Calculated properties

[r²SCAN+rVV10] amorphous In51Zn49 oxide (remark: a learned potential made the glass): density = 6.246 g/cm³, Young's modulus = 98.950 GPa, mean coordination of the cations = 4.830, mean bond length = 2.087 Å, formation energy = -1.659 eV/atom
[DFT (r2SCAN)] Al3Ir2Mn in P4/mmm, no. 123, -3.6% biaxial strain in the (110) plane: density of states within about 0.2 eV of the Fermi level = 0.308 states/eV per atom, spin polarisation near the Fermi level = 15.45 %, largest spin moment on one atom = 2.664 μB
[r²SCAN+rVV10] tetragonal PbTiO3(100) with a cubic NaCl(110) overlayer: work of separation = 0.88 J/m², shortest distance across = 2.40 Å, interface dipole = 0.89 eV
[hybrid DFT (HSE06)] V6O7F5 in P1, no. 1: sizes of the largest moments within atomic spheres (V) = 1.58 μB
[SevenNet-0+D3(BJ) (machine-learned potential)] C22H14 in P-1, at 1 GPa: volume = 8.4 Å³/atom; vs lab value: C22H14 (P-1) at ambient pressure: volume = 9.61 Å³/atom (103 K, diffraction)
[r²SCAN+rVV10] AcBaO2Br in I4mm, no. 107: quadrupole coupling size (Br) = 31.2 MHz, highest NQR line (Br) = 15.6 MHz
[DFT (r2SCAN)] Pd5LaCaAs2 in P4/mmm, no. 123: states at the Fermi level per eV per atom of its element (Ca 3d) = 0.094, states at the Fermi level per eV per atom of its element (La 5d) = 0.27, states at the Fermi level per eV per atom of its element (La 4f) = 0.039, states at the Fermi level per eV per atom of its element (Pd 4d) = 0.16, states at the Fermi level per eV per atom of its element (As 4s) = 0.034, states at the Fermi level per eV per atom of its element (As 4p) = 0.22
[r²SCAN+U] SrMnO(BO3) in Pnma: bulk over shear modulus = 2.22, longitudinal sound speed = 6.48 km/s, transverse sound speed = 3.44 km/s, mean sound speed = 3.84 km/s, Debye temperature = 502 K, minimum lattice thermal conductivity = 1.4 W/(m K)
[PET-OMat-S (machine-learned potential)] Cu3Pt6WMo2 in Cmmm, no. 65: transverse speed of sound in a polycrystal = 2.381 km/s, elastic Debye temperature = 324.0 K
[DFT (r2SCAN)] Y4Se3S in R-3m, no. 166, (01-15) surface plane: surface energy = 0.69 J/m2
[Slack's formula on r²SCAN's elastic constants] PtIrTaTiGe2 in Pmm2, no. 25: lattice thermal conductivity at 300 K by Slack's formula = 8.9 W/(m K)
[DFT (r2SCAN)] Cu2BaSi3 in Cmcm, no. 63: wavelength (dip in reflectance) = 440 nm, reflectance (dip in reflectance) = 46 %